First-principles data

Q: What does DFT (PBEsol) give for CaNaAs (space group No. 129) (remark: without LO-TO splitting)?
A: The highest phonon wavenumber at q = 0 (without LO–TO splitting) is 237 cm^-1.

Task: estimate the PET-OMat-S (machine-learned potential) result for NbTi2CN2 (space group No. 107).
Answer: E_f -1.25 eV per atom

Q: What does r²SCAN+rVV10 give for SnGeCl2F2 (space group No. 7)?
A: The mean atomic volume is 21.6 Å³ per atom.

Q: What does r²SCAN+D4 give for C2H3NCl4 (space group No. 11)?
A: The calculated density is 1.71 g/cc.

Task: estimate the r²SCAN+rVV10 result for Sn3(PO4)F3 (space group R3).
Answer: E_f -2.21 eV per atom

Task: estimate the r2SCAN meta-GGA result for Rh2CdO4 (space group No. 227).
Answer: r2SCAN electronic dielectric constant 7.52

Q: What does DFT (PBE) give for InAlO3 (space group R3)?
A: The calculated minimum vertical band gap is 2.632 eV.

Q: What does r²SCAN+rVV10 give for MnTlKCl6 (space group No. 7)?
A: The mean atomic volume is 26.2 Å³ per atom.

Task: estimate the r²SCAN+U result for Ba2CoTcO6 (space group Fm-3m).
Answer: mean atomic volume 13.1 Å³ per atom

Task: estimate the r2SCAN meta-GGA result for LuZrNi4 (space group F-43m).
Answer: mean atomic volume 14.0 Å³ per atom

Task: estimate the DFT (PBEsol) result for MoVN2 (space group No. 187).
Answer: E_f -0.93 eV per atom

When BN (hexagonal (layered), P63/mmc) is measured, the smallest direct gap is 6.42 eV (film, 300 K, photocurrent excitation spectroscopy).
Q: What does PBE0@PBE give for a sheet of BN (boron nitride) (space group No. 187) (1 layer)?
A: The calculated minimum vertical band gap is 6.824 eV.

Task: estimate the r2SCAN meta-GGA result for Heusler ZnNi2Ge.
Answer: density of states N(E) averaged over approximately E_F ± 0.4 eV 0.480 states/eV per atom

Q: What does r2SCAN meta-GGA give for LiAlS2 (lithium aluminum disulfide) (space group No. 122)?
A: The calculated density is 2.06 g/cc, the signed distance to the hull of all other phases (positive above) is -87 meV per atom and the atomization energy per atom is 4.24 eV per atom.

Task: estimate the DFT (PBE) result for MnAgTe2 (space group No. 122).
Answer: net spin moment 1.00 μB/atom

Task: estimate the DFT (PBEsol) result for SnNi2Ag (space group No. 225).
Answer: elastic stiffness coefficient c44 83.42 GPa and VRH Poisson's ratio 0.397